First-principles data

Crystal, Symmetry, Case, Functional, Remark, Volume [Å³/atom], experiment
Ag5PO4Se, No. 129, -, DFT (r2SCAN), -, 15.6, -
TaAg4, No. 12, -, DFT (PBEsol), -, 16.7, -
Ca2CuO3, No. 71, -, DFT (r2SCAN), -, 12.4, volume 12.56 Å³/atom (diffraction)
Pr3Co3Ga, No. 63, -, DFT (r2SCAN), -, 21.4, -
Ca2Ag3Au, R-3m, -, PET-OMat-S (machine-learned potential), -, 22.5, -
rock-salt ZrS, No. 225, -, DFT (r2SCAN), -, 17.8, ZrS (P4/nmm): volume 19.88 Å³/atom (diffraction)
LuAuF6, R-3, -, WC, doubtful: it relaxed to a cell whose proportions differ from the given one's by over 8%, 15.4, -
V2Cr2Al5, No. 71, +2% (001) biaxial strain, rVV10, -, 14.5, -
MgCu2F12, No. 115, -, SevenNet-l3i5+D3(BJ) (machine-learned potential), -, 13.7, -
CaZnAl, No. 166, -, DFT (r2SCAN), -, 20.3, -
Sr2Zn3Ga4Si, No. 115, +1.6% (001) biaxial strain, DFT (PBEsol), -, 20.0, -
InAsS4, No. 10, -, r2SCAN+rVV10, -, 21.3, -
ScAgIn2, P4/mmm, P4/mmm order with 67% unlike pairs, DFT (r2SCAN), -, 21.1, -
PtIrNi2Al4, Pmm2, -, MACE-MPA-0 (machine-learned potential), -, 13.2, -
Cs3NaOs2O9, No. 194, -, DFT (r2SCAN), -, 17.1, -
RbAuC2, No. 123, under uniaxial strain of -3% in the [001] direction, WC, -, 25.0, -
Gd2O2Se, No. 164, -, DFT (r2SCAN), -, 18.0, volume 17.81 Å³/atom (diffraction)
LuMn6Se8, No. 225, under uniaxial strain of -1% in the [111] direction, DFT (r2SCAN), not the ground state, 30.8, -
Be2ZnHgS4, No. 111, -, DFT (r2SCAN), -, 18.2, -
Au4In3Ga, No. 13, -, DFT (r2SCAN), -, 20.9, -
Mg14InAl, No. 123, -, DFT (r2SCAN), -, 22.1, -
TiVGe4, F222, +0.8% biaxial strain in the (001) plane, SevenNet-l3i5 (machine-learned potential), -, 15.7, -
Ta2Ru6Al3Zn, No. 107, -, DFT (PBEsol), -, 14.0, -
C15 HfCo2, No. 227, -, DFT (PBEsol), -, 12.9, volume 13.68 Å³/atom (diffraction)
LiTi2Cl6, No. 12, -, r2SCAN+U+rVV10, -, 21.7, -
CaCuNpSe3, No. 63, -, DFT (r2SCAN), -, 24.4, -
2H-WSe2, No. 194, -, rev-vdW-DF2, -, 20.6, volume 20.26 Å³/atom (diffraction)
Fe2Pt6B, No. 225, -, DFT (r2SCAN), -, 14.3, -
C18H10Cl2As2, No. 14, -, rVV10, -, 12.3, -
SrCaTa4Si8O28, No. 1, -, DFT (r2SCAN), -, 14.1, -
In3Al2P3As2, Imm2, -, MACE-MPA-0 (machine-learned potential), -, 25.1, -
ZrTiTa2Si2, No. 99, -, r2SCAN-L, -, 17.4, -